DFT results

| formula | system | method | result | measured |
|---|---|---|---|---|
| white tin (Sn) | +3% uniaxial strain along [110] | r2SCAN | unit-cell edge length a 5.930 Å; c-axis lattice parameter 3.177 Å; ρ_calc 7.064 g cm⁻³; average nearest-neighbor distance 3.069 Å; shortest Sn–X distance (X in the first shell) 3.069 Å; d_max from Sn to its first coordination shell 3.177 Å | unstrained Sn (white tin (β, body-centred tetragonal), I41/amd): density 7.3 g/cm³; unstrained Sn (β, I41/amd): a = 5.831, c = 3.182 Å |
| lillianite Pb3Bi2S6 | - | r²SCAN+D3 | unit-cell edge length a 4.086 Å; b-axis lattice constant 13.395 Å; c-axis lattice parameter 20.690 Å | a = 4.09, b = 13.58, c = 20.51 Å (diffraction, on the paper's own axes) |